Within GGA-PBE, rhombohedral AlLuLa2O6 [R3] is found to have a V/N of 14.2 Å³ per atom.
Within r²SCAN, rhombohedral bismuth orthoborate [R-3c] is found to have a V/N of 13.1 Å³ per atom. Measurements on BiBO3 (P21/c) find a volume of 13.07 Å³/atom (diffraction).
Within r²SCAN, cubic Zr8P7 [P4_332] (nonmagnetic calculation) is found to have a V/N of 19.4 Å³ per atom.
Within r²SCAN, KMn3CuP3 [Pmm2] is found to have a V/N of 19.0 Å³ per atom.
tetragonal Pt2GeSi [P4/mmm] was studied in GGA-PBEsol, where its V/N equals 15.2 Å³ per atom.
Within GGA-PBEsol, tetragonal NbHfC2 [P4/nmm] (2:2 superlattice) is found to have a V/N of 11.6 Å³ per atom.
Within GGA-PBEsol, Ca2Pd [P-62m] is found to have a V/N of 25.9 Å³ per atom.
trigonal AlYN2 [P3m1] (+1.5% (0001) biaxial strain) was studied in GGA-PBEsol, where its V/N equals 14.3 Å³ per atom.
LiHfRh2 [Fm-3m] was studied in GGA-PBEsol, where its V/N equals 14.6 Å³ per atom.
monoclinic Cu2CaAs2 [C2/m] was studied in r²SCAN, where its V/N equals 17.7 Å³ per atom.
Within r²SCAN, hcp silver [P6_3/mmc] (1.5 GPa) is found to have a V/N of 17.1 Å³ per atom. Measurements on Ag (P63/mmc) at ambient pressure find a volume of 17.81 Å³/atom (diffraction).
tetragonal Zn2CdSe3 [I-4m2] was studied in PBE+D4, where its V/N equals 24.7 Å³ per atom.
D022 titanium trialuminide was studied in LDA, where its V/N equals 15.1 Å³ per atom.
Within r²SCAN, Th4ReAu [I422] is found to have a V/N of 26.9 Å³ per atom.
Within r2SCAN+rVV10, hexagonal Zr2N2Se [P6_3/mmc] is found to have a V/N of 15.2 Å³ per atom.
trigonal ThCs2Cl6 [P-3m1] was studied in r²SCAN, where its V/N equals 34.3 Å³ per atom. In experiments on it, the volume is 33.68 Å³/atom (diffraction).
LiCaTl [P-6m2] was studied in r²SCAN, where its V/N equals 25.9 Å³ per atom.
monoclinic In3NPAs [Cm] was studied in r²SCAN, where its V/N equals 22.6 Å³ per atom.
Within GGA-PBE, orthorhombic lanthanum sesquisulfide [Pnma] (nonmagnetic calculation) is found to have a V/N of 25.2 Å³ per atom. In experiments on La2S3 (Pnma), the volume is 25.78 Å³/atom (diffraction).
cubic chromium [Im-3m] was studied in GGA-PBE, where its V/N equals 11.5 Å³ per atom. When it is measured, the volume is 11.99 Å³/atom (diffraction).
Within r²SCAN, tetragonal SnFe2U2 [P4/mbm] is found to have a V/N of 18.8 Å³ per atom. Measurements on SnFe2U2 (P4/mbm) find a volume of 18.34 Å³/atom (diffraction).
Within GGA-PBEsol, B1 cesium bromide is found to have a V/N of 46.7 Å³ per atom.
orthorhombic ScYGe [Cmcm] was studied in r²SCAN, where its V/N equals 23.5 Å³ per atom.
orthorhombic tungsten dioxydiiodide [Imm2] was studied in r2SCAN+rVV10, where its V/N equals 24.5 Å³ per atom.